r2SCAN meta-GGA predicts that Y6Ga2Al (space group P-62m, hexagonal) has a Ga atomic magnetic moment μ(Ga) of -0.08 Bohr magnetons and an Al atomic magnetic moment μ(Al) of -0.08 Bohr magnetons.

r2SCAN meta-GGA gives La2Rh6GeB (space group Pmmn, orthorhombic) an imaginary dielectric function ε_2 (interband only) at 3 eV of 15 and an imaginary dielectric function ε_2 (interband only) at 5 eV of 8.2.

r²SCAN+U predicts that Pb2NpO5 (space group Immm, orthorhombic) has a shortest Np–O distance of 2.05 Å and a shortest Pb–O distance of 2.39 Å.

r²SCAN+rVV10 predicts that MnInAlTe4 (space group I-4) has an rms vibrational amplitude of tellurium in the c direction at 298 K of 0.123 Å and a Te RMS displacement ⊥ c at 298 K of 0.125 Å.

r2SCAN meta-GGA predicts that Sr6Ag5 (space group Immm, orthorhombic) has a bulk modulus B of 26 GPa.

r2SCAN meta-GGA predicts that V4GaSnC2 (space group P-6m2) has an occupation n_3d per V atom of 3.9, a centre of gravity of the occupied V 3d states with respect to the Fermi energy of -2.60 eV, an occupation n_4s per Ga atom of 1.2, a centre of gravity of the occupied Ga 4s states with respect to the Fermi energy of -6.48 eV, an occupation n_4p per Ga atom of 2.3 and a centre of gravity of the occupied Ga 4p states with respect to the Fermi energy of -3.26 eV.

r²SCAN with spin–orbit coupling gives V2Rh3Zn (space group P4/mmm) a magnetocrystalline anisotropy K of -0.13 MJ/m³ and a MCA energy of -0.034 meV per magnetic atom.

r2SCAN meta-GGA predicts that PdNi2Ga (space group P4/mmm, tetragonal) (under biaxial strain of -0.8% in the (110) plane) has a net magnetization of 0.23 μB per atom.

r2SCAN meta-GGA predicts that V3MoB4 (space group Pmm2, orthorhombic) has an elastic stiffness constant C44 of 230 GPa, an elastic stiffness constant C55 of 221 GPa and an elastic stiffness constant C66 of 282 GPa.

HSE06 hybrid DFT predicts that HoIBr2 (space group C2/m, monoclinic) (remark: 4f levels left out) has a calculated minimum vertical gap between the valence and conduction bands of 4.45 eV, a calculated fundamental gap including spin–orbit effects of 3.95 eV and a calculated direct gap E_g,dir with spin-orbit coupling included of 4.33 eV.

full matrix elements in PBEsol, on HSE06's bands gives ordered Mg0.5Zn0.5S (space group Pna2_1, orthorhombic) (carriers: electrons) an electron mobility calculated with full electron–phonon matrix elements of 270 cm2/V·s.

HSE06 hybrid DFT gives Li3Ba2NbN4(001) surface (space group C2/c, monoclinic) (Li termination above BaN, from the bulk band edges) a surface ionization energy of 3.43 eV.

r2SCAN meta-GGA gives Ti13Rh8Al9 (space group R3m) an elastic stiffness constant C11 of 284 GPa, an elastic stiffness constant C12 of 95.3 GPa, an elastic stiffness constant C13 of 96.8 GPa, an elastic stiffness constant C33 of 289 GPa, an elastic stiffness constant C44 of 90.7 GPa and an elastic stiffness constant C14 of 5.2 GPa.

r2SCAN meta-GGA gives Sc4ZrO (space group R-3m, rhombohedral) a formation enthalpy of -1.04 eV/atom.

r2SCAN meta-GGA predicts that sillimanite (Al2SiO5) has a silicon electric field gradient (V_zz) of -1.72 ×10²¹ V/m² and an electric field gradient asymmetry η at the silicon nucleus of 0.16.

r²SCAN+U predicts that K2CaNpF8 (space group I-4m2, tetragonal) has an average volume of potassium atoms by Bader partitioning of 17.4 Å³, an average volume of calcium atoms by Bader partitioning of 12.2 Å³, an average volume of neptunium atoms by Bader partitioning of 15.8 Å³ and an average volume of fluorine atoms by Bader partitioning of 15.0 Å³.

DFT (PBEsol) gives BaCoC2O6 (space group R-3m) a formation enthalpy of -1.72 eV/atom.

HSE06 hybrid DFT predicts that Cs2Al2As2S (space group C2/m, monoclinic) has a calculated energy gap of 2.28 eV.

r2SCAN meta-GGA predicts that La2Pd3ZnGa4 (space group P-4m2, tetragonal) has a real permittivity ε′ at 633 nm of -9.4 and an imaginary part of the dielectric function at 633 nm of 16.

r²SCAN+rVV10 gives SrLaAgTeSe2 (space group Cmcm, orthorhombic) a lanthanum electric field gradient (V_zz) of 4.93 ×10²¹ V/m², an electric field gradient asymmetry η at the lanthanum nucleus of 0.53, a magnitude of C_Q(La) of 24.6 MHz, a maximum lanthanum nuclear quadrupole resonance (NQR) frequency of 5.11 MHz, a tellurium electric field gradient (V_zz) of -14.0 ×10²¹ V/m² and an electric field gradient asymmetry η at the tellurium nucleus of 0.07.

HSE06 with spin–orbit coupling predicts that free carriers (electrons) in Sr3YRhO6 (space group R-3c, rhombohedral) has a Seebeck coefficient (1e+18 cm⁻³ doping, 600 K) of -821 μV/K, a Seebeck coefficient (1e+19 cm⁻³ doping, 600 K) of -622 μV/K, a Seebeck coefficient (1e+20 cm⁻³ doping, 600 K) of -424 μV/K and a Seebeck coefficient (1e+21 cm⁻³ doping, 600 K) of -228 μV/K.

r²SCAN shifted to the HSE06 gap predicts that ZnAl2S4 (space group I-42m, tetragonal) has an ordinary refractive index at 589 nm of 2.25 and a refractive index n_c at 589 nm of 2.27.

r²SCAN shifted to the HSE06 gap predicts that Ca2CuScO3Se (space group P4/nmm, tetragonal) has a n_∞ of 2.24, a high-frequency relative permittivity of 5.03, a refractive index at 589 nm of 2.36, a long-wavelength refractive-index anisotropy of 0.005, a birefringence at a wavelength of 589 nm of 0.028 and an absorption threshold for vertical transitions at α = 1 μm⁻¹ of 2.65 eV.

r2SCAN meta-GGA predicts that HfCo4Sn6 (space group I-42m) has a magnitude of C_Q(Co) of 22.2 MHz and a maximum cobalt nuclear quadrupole resonance (NQR) frequency of 4.76 MHz.

HSE06 with spin–orbit coupling gives p-type carriers in BiCuO2 (space group P2_1/m, monoclinic) a Seebeck coefficient (1e+18 cm⁻³ doping, 900 K) of 810 μV/K, a Seebeck coefficient (1e+19 cm⁻³ doping, 900 K) of 612 μV/K, a Seebeck coefficient (1e+20 cm⁻³ doping, 900 K) of 414 μV/K and a Seebeck coefficient (1e+21 cm⁻³ doping, 900 K) of 221 μV/K.

r2SCAN meta-GGA predicts that CaZrSi2O7 (space group C2, monoclinic) has an elastic stiffness constant C46 of 23.6 GPa.

r2SCAN meta-GGA predicts that CeThO4 (space group Fd-3m) has a mean atomic volume of 14.0 Å³/atom.

r2SCAN meta-GGA gives ZrRu3Ga2 (space group P4/mmm, tetragonal) a mean imaginary part of the interband dielectric function from 800 to 2500 nm of 13.

HSE06 hybrid DFT predicts that Ca2GaSbP (space group P21/m) has a calculated fundamental gap including spin–orbit effects of 0.00 eV.

r2SCAN meta-GGA gives BaTa2O6 (space group Pbam, orthorhombic) (for T = 300 K) a κ_L along a in a single 100 nm grain of 2.0 W m⁻¹ K⁻¹, a single-grain lattice thermal conductivity κ_l (b axis, 100 nm grain) of 1.8 W m⁻¹ K⁻¹ and a lattice thermal conductivity along the c axis within a single 100 nm grain of 7.8 W m⁻¹ K⁻¹.

r²SCAN+rVV10 gives RhBi2 (space group P-1) a mean atomic volume of 25.4 Å³/atom. In the lab, RhBi2 (P21/c) shows a volume of 24.14 Å³/atom (diffraction).

r²SCAN+rVV10 predicts that C12H23Al2NO (space group P-1, triclinic) has an electron effective mass m* of 29.00 m_0.